Experimental results

composition, source, cell volume V [Å³]
"VN (Fm-3m, 8 atoms per cell, diffraction)", experimental, 70.14
"Cu3H2C2O8 (P21/c, 30 atoms per cell, diffraction)", experimental, 303.2
"Sr2Cu3S2O2 (I4/mmm, Z = 2, diffraction)", experimental, 280.3
"BH6C6ClO2 (P21/c, Z = 4, 133 K, diffraction)", experimental, 759.3
"TlAsF6 (R-3, hexagonal axes, Z = 3, single crystal, 200 K, single-crystal X-ray diffraction)", experimental, 374.7
"ScSiTe3 (hexagonal, R-3, hexagonal axes, Z = 6)", experimental, 905.2
"Sm2Ti2O7 (Fd-3m, 88 atoms per cell)", experimental, 1065
"CoAs3 (Im-3, 32 atoms per cell, diffraction)", experimental, 550.4
"YbPrSe3 (Cmcm, 20 atoms per cell, diffraction)", experimental, 517.2
"Mn3O4 (tetragonally distorted spinel, I41/amd, Z = 4, ceramic, X-ray diffraction)", experimental, 314.6
"SnCl2 (Pnma, 12 atoms per cell, diffraction)", experimental, 317.9
"CoH3(CN)6 (P-31m, Z = 1, 8 K, neutron powder diffraction)", experimental, 203.6
"NbSiAs (P4/nmm, Z = 2, diffraction)", experimental, 96.26
"H4CN2O (P-421m, Z = 2, 60 K, diffraction)", experimental, 145.5
"CeB2Ir2C (I4/mmm, Z = 2, diffraction)", experimental, 153.4
"KAg2PS4 (I-42m, 16 atoms per cell, diffraction)", experimental, 361
"Ca2Y(AsO4)(WO4)2 (paraniite-(Y), I41/a, Z = 4, single crystal)", experimental, 893.4
"CdCr2O4 (spinel, Fd-3m, 56 atoms per cell)", experimental, 633.8
"Ba3Al2Si2 (Immm, Z = 2, diffraction)", experimental, 418
"Rb2SnCl6 (K2PtCl6 type, Fm-3m, Z = 4)", experimental, 1029
"SmRu2 (cubic Laves phase, MgCu2 type, Fd-3m, 24 atoms per cell)", experimental, 435.5
"Ag (fcc, Fm-3m, 4 atoms per cell, 293 K, printed as angstrom, probably old kX scale)", experimental, 67.79
"N2H10CoC6O8 (C2/c, 108 atoms per cell, 100 K, diffraction)", experimental, 1027
"MnH11C5NO6 (Cc, 96 atoms per cell, diffraction)", experimental, 911.6